[DFT-PBEsol] ordered Hg0.5Cd0.5Se0.5Te0.5 [P3m1]: volume = 31.5 Å³/atom
[DFT-r2SCAN] NaNbO3 [R3c]: volume = 12.0 Å³/atom [observed: volume = 11.93 Å³/atom (84 K, diffraction)]
[DFT-r2SCAN] Na2SrNp2O7 [I4/mmm]: volume = 15.4 Å³/atom
[DFT-r2SCAN] ordered V3Ga0.25Al0.75 [Pmmm]: volume = 13.8 Å³/atom
[DFT-r2SCAN] Y5PtAu2 [Pbam]: volume = 25.4 Å³/atom
[DFT-PBEsol] MgGe2Sn2O5 [Cm]: volume = 16.1 Å³/atom
[HISS+SOC] ordered InP0.4As0.4Sb0.2 [Cm], -0.8% uniaxial strain along [100]: volume = 27.8 Å³/atom
[r²SCAN+rVV10] BaLaThCu3Sb4 [R3m]: volume = 27.0 Å³/atom
[DFT (LDA)] GeSi2 [Imma]: volume = 20.5 Å³/atom
[r²SCAN+SOC] Ca2AuCu3 [Cm]: volume = 19.1 Å³/atom
[revPBE] SrMn2As2 [P-3m1]: volume = 23.4 Å³/atom
[vdW-DF2] BiSb3SeTe5 [R3m]: volume = 37.3 Å³/atom
[DFT-r2SCAN] MoRu3 [P-6m2]: volume = 14.0 Å³/atom
[DFT-r2SCAN] NaCmMo2O8 [I-4]: volume = 13.2 Å³/atom
[optB88-vdW] ScIn2AuO6 [P-1]: volume = 12.4 Å³/atom
[DFT-r2SCAN] LaPt5Ga2 [Immm]: volume = 17.7 Å³/atom
[PBE0] Cs3Pb4CuF12 [P2/m]: volume = 22.9 Å³/atom
[BEEF-vdW] Cs2CaH2F2 [I4/mmm]: volume = 24.3 Å³/atom
[r²SCAN+rVV10] K4La3UTe8 [R-3m]: volume = 38.1 Å³/atom
[DFT-r2SCAN] YRh2Si [Cmcm]: volume = 17.5 Å³/atom
[DFT-HSE06] Sc4V2O9 [P-3c1]: volume = 11.1 Å³/atom
[rev-vdW-DF2] InGaTe3 [Cmc21]: volume = 32.4 Å³/atom
[HISS] Hf4Sb2AsP [P-3m1]: volume = 20.8 Å³/atom
[r²SCAN+rVV10] C12H10BrCuN6 [P-1]: volume = 10.2 Å³/atom
[DFT-r2SCAN] LiNb2B6 [P6/mmm]: volume = 8.9 Å³/atom
[DFT-r2SCAN] KInP2S7 [C2]: volume = 25.6 Å³/atom [observed: volume = 24.74 Å³/atom (diffraction)]
[PET-OMat-S (machine-learned potential)] Rh5Au4 [I4/mmm]: volume = 15.8 Å³/atom
[SOGGA] TaB [Cmcm], +1% biaxial strain in the (001) plane: volume = 11.2 Å³/atom [observed: unstrained TaB (Cmcm): volume = 11.21 Å³/atom (diffraction)]
[PBE0-1/3+SOC] MgBe2SeS2 [Cc], -1.2% uniaxial strain along [001]: volume = 17.6 Å³/atom
[DFT-r2SCAN] ZrCo2Ga5 [I4/mmm]: volume = 14.4 Å³/atom
[r²SCAN+D3(BJ)] TaNTe [R-3m]: volume = 18.6 Å³/atom
[DFT-r2SCAN] Pr6N3S4Cl [Pnma]: volume = 23.1 Å³/atom [observed: volume = 22.11 Å³/atom (293 K, diffraction)]